TaN (P-62m): calculated and measured properties

Resistivity at 300 K. Experiment gives 128 μΩ cm (ε). Calculations give 10.69 μΩ cm with PBEsol, 11.28 μΩ cm with r2SCAN, 12.14 μΩ cm with the Boltzmann equation for a metal (on r2SCAN's electron-phonon coupling, with PBEsol's spin-orbit correction) and 12 μΩ cm with PBEsol+SOC.

Lattice thermal conductivity at 300 K. Experiment gives 9.54 W/(m K) (thermal conductivity, ε, hexagonal). Calculations give 200 W/(m K) with r2SCAN.

Density. Experiment gives 13800 kg/m³, or 13.8 g/cm³ (ε, hexagonal) and 14.36 g/cm³ (hexagonal, theoretical density). Calculations give 14.34 g/cm³ with r2SCAN+rVV10, 14.4 g/cm³ with PBEsol, 14.03 g/cm³ with PBE, 14.25 g/cm³ with r2SCAN, 14.3 g/cm³ with revTPSS and 14.71 g/cm³ with LDA.

Band gap. In the lab it is 0 eV (ε, hexagonal, a metal, no gap). Calculations give 0.00 eV with HSE06, 0.00 eV with OFR2, 0.00 eV with r2SCAN+D3(BJ)+SOC, 0.00 eV with r2SCAN, 0.00 eV with RPBE, 0.00 eV with SCAN+rVV10, 0.00 eV with revPBE, 0.00 eV with PBE, 0.00 eV with PBEsol, 0.00 eV with revTPSS, 0.00 eV with MS2, 0.00 eV with LDA, 0.00 eV with rSCAN and 0.00 eV with HSE12s.

Volume. Measurements give 11.34 Å³/atom (diffraction). Calculations give 11.38 Å³/atom with vdW-DF3-opt2, 11.18 Å³/atom with AM05, 11.24 Å³/atom with PBEsol, 11.36 Å³/atom with r2SCAN, 11.45 Å³/atom with PET-MAD-S 1.6 (machine-learned potential), 11.16 Å³/atom with MACE-MPA-0 (machine-learned potential), 11.29 Å³/atom with r2SCAN+rVV10, 11.35 Å³/atom with r2SCAN+SOC, 11 Å³/atom with LDA, 11.26 Å³/atom with r2SCAN+D3(BJ), 11.57 Å³/atom with SevenNet-l3i5 (machine-learned potential), 11.14 Å³/atom with HISS+SOC, 11.26 Å³/atom with HSE06 and 11.54 Å³/atom with PBE.

Cohesive energy. Measurements give 7.8 eV per atom (hexagonal, atomization enthalpy at 298 K, thermochemical cycle). Calculations give 8 eV/atom with r2SCAN+rVV10, 7.87 eV/atom with PBE, 7.73 eV/atom with r2SCAN and 7.67 eV/atom with the RPA on formation and cohesion (on r2SCAN's orbitals).

Young's modulus. Experiment gives 575.65 GPa (ε, 293 K). Calculations give 456 GPa with PBE, 497 GPa with r2SCAN, 434.1 GPa with PET-MAD-S 1.6 (machine-learned potential), 493 GPa with PBEsol, 505 GPa with r2SCAN+rVV10, 508.8 GPa with LDA and 450.6 GPa with PET-OMat-S (machine-learned potential).

Thermal expansion at 300 K. In the lab it is 3.2 10⁻⁶/K (ε, hexagonal). Calculations give 3.8 10⁻⁶/K with first-order quasi-harmonic phonons in HSE06 (with r2SCAN's k-mesh correction), 4.1 10⁻⁶/K with r2SCAN, quasi-harmonic to first order, 4.1 10⁻⁶/K with r2SCAN and 3.9 10⁻⁶/K with fully quasi-harmonic phonons in HSE06 (with r2SCAN's k-mesh correction).

Heat capacity at 300 K. In the lab it is 41 J/(mol K) (heat capacity, ε, hexagonal). Calculations give 36.4 J/(K mol TaN) with r2SCAN, 35.8 J/(K mol TaN) with first-order quasi-harmonic phonons in HSE06 (with r2SCAN's k-mesh correction) and 36.4 J/(K mol TaN) with r2SCAN, quasi-harmonic to first order, at constant pressure, with the electrons' part, if any.

Bulk modulus. Experiment gives 288 GPa (powder, synchrotron X-ray diffraction in a diamond anvil cell). Calculations give 328 GPa with the RPA on the bulk modulus (on r2SCAN's orbitals), 326.5 GPa with PBEsol, 277.1 GPa with PET-MAD-S 1.6 (machine-learned potential), 333 GPa with r2SCAN+rVV10, 308.2 GPa with PET-OMat-S (machine-learned potential), 327 GPa with r2SCAN, 345.7 GPa with LDA and 307 GPa with PBE.